Pd2P2O7 (space group C2/c, No. 15), (20-1) surface plane, top layer O, then O, half a plane of Pd, P and O, from the bulk band edges; HSE06; conduction band minimum below the vacuum level: 5.3 eV
tetragonal KN3; evGW0@PBEsol; calculated energy band gap: 7.4 eV
Ga8As7P (space group F-43m, No. 216), holes; PBEsol on HSE06 bands + spin-orbit coupling; highest phonon energy ħω_max: 42 meV
MnPt (space group P4/mmm); MS-PBEl; volume: 14 Å³ per atom; vs lab value: volume 14.66 Å³/atom (diffraction)
La4Bi2AsP (space group P2/m, No. 10); r2SCAN+rVV10; G: 36.5 GPa; elastic modulus: 91.7 GPa; Poisson's ratio (μ): 0.26; density ρ: 6.96 g/cm3; modulus of hydrostatic compression: 62.7 GPa; universal anisotropic index: 1.1
rhombohedral Ba2BiTaO6; r²SCAN; F_vib including zero-point energy at 50 K: 45 meV/atom; F_vib including zero-point energy at 100 K: 41 meV/atom; F_vib including zero-point energy at 200 K: 23 meV/atom; F_vib including zero-point energy at 298 K: -4 meV/atom; F_vib including zero-point energy at 600 K: -128 meV/atom; F_vib including zero-point energy at 1000 K: -348 meV/atom
TbPt2Si2 (space group I4/mmm, No. 139); r²SCAN; Tb 5d projected DOS at the Fermi level (states/eV per Tb atom): 0.63; Pt 5d projected DOS at the Fermi level (states/eV per Pt atom): 0.50; Si 3p projected DOS at the Fermi level (states/eV per Si atom): 0.33
CoSF (space group P2/m, No. 10); r²SCAN; stiffness coefficient c11: 171 GPa; stiffness coefficient c12: 67.1 GPa; stiffness coefficient c13: 54.4 GPa; stiffness coefficient c22: 220 GPa; stiffness coefficient c23: 51.8 GPa; stiffness coefficient c33: 144 GPa
CoSbP (space group Pbca, No. 61); r²SCAN; energy above the hull (EAH): 43 meV/atom; cohesion energy: 3.86 eV/atom; density ρ: 7.24 g/cm3; SOC-corrected formation energy: -0.303 eV/atom
Ru2NbIn (space group Fm-3m); r²SCAN; number of 5p electrons per indium atom in filled states: 2.2; centroid of the occupied In 5p PDOS (EF = 0): -3.95 eV
SrYAu2Ga4 (space group Amm2); r²SCAN; G: 48.0 GPa; elastic modulus: 121 GPa; Poisson's ratio (μ): 0.26; density ρ: 8.80 g/cm3; modulus of hydrostatic compression: 82.2 GPa; universal anisotropic index: 0.29
C16H10O4 (space group P21/c, No. 14); r2SCAN+rVV10; formation energy per atom: -0.1 eV/atom
Ag2FeSnSe4 (space group Pmn21, No. 31); r2SCAN+rVV10; net magnetic moment μ: 0.0 μ_B/atom
Ta2VRu (space group Fm-3m); r²SCAN; unsigned on-site spin magnetic moment (V, w/ SOC): 0.90 μ_B; total spin moment M_spin with spin–orbit coupling (SOC): 0.83 μB per formula unit
Sc2Hf2O7 (space group C2/m, No. 12); HSE06; calculated energy band gap: 6.1 eV
hafnon (HfSiO4), zinc in an interstitial position (Zn_{i}); DD-RSH-CAM; zero-phonon line (ZPL) for hole capture at q = +1: 6.56 eV; lattice reorganization energy λ (h⁺ capture, initial q = +1): 1.29 eV; mean phonon energy of the q → q + 1 hole-capture transition with q = +1: 80 meV; crossing-point barrier for nonradiative multiphonon hole capture by the center in charge state +1: 5.38 eV; PL peak position for radiative hole capture by the +1 charge state: 5.27 eV; emission linewidth at 300 K for hole capture by the +1 charge state: 0.79 eV
BaVAs2O8 (space group P21/c); r2SCAN+U; stiffness coefficient c44: 27.4 GPa; stiffness coefficient c55: 20.3 GPa; stiffness coefficient c66: 29.7 GPa; stiffness coefficient c15: -15.8 GPa; stiffness coefficient c25: -2.7 GPa; stiffness coefficient c35: 6.1 GPa
CsRb2Ca2F7 (space group I4/mmm, No. 139); r²SCAN; mh* (ab plane): 12 m₀
RbHI3 (space group C2/m, No. 12); r2SCAN+rVV10; modulus of the hydrogen nuclear quadrupole coupling e²Qq/h: 0.066 MHz; position of the highest-frequency peak in the hydrogen NQR spectrum: 0.050 MHz
SrGeO3 (space group P-1, No. 2), strontium-site lithium (Li_{Sr}), site multiplicity 2, Wyckoff letter i, coordinates 0.42, 0.84, 0.99; r2SCAN with HSE06 band edges (remark: further charges may be stable); transition level ε(0/1-) measured from the VBM: 1.58 eV; transition level ε(0/1-) measured down from the CBM: 3.67 eV
CaVSiO5 (space group P21/c, No. 14); r2SCAN+U; bulk modulus K: 130 GPa
MgZr2Rh (space group P4mm, No. 99), under 4.5 GPa pressure; HSE06; electronic DOS in a window of about ±0.2 eV centered on the Fermi energy: 0.364 states/eV per atom; mean Fermi velocity ⟨vF⟩: 5.080 10⁵ m/s
Ce3PdPt2InSn2 (space group Amm2, No. 38); r²SCAN; Sn 5s projected DOS at the Fermi level (states/eV per Sn atom): 0.017; Sn 5p projected DOS at the Fermi level (states/eV per Sn atom): 0.19
Rb5Np2Cl12 (space group P-1); r2SCAN+U; average Bader volume per Rb atom: 28.1 Å^3; average Bader volume per Np atom: 19.3 Å^3; average Bader volume per Cl atom: 32.2 Å^3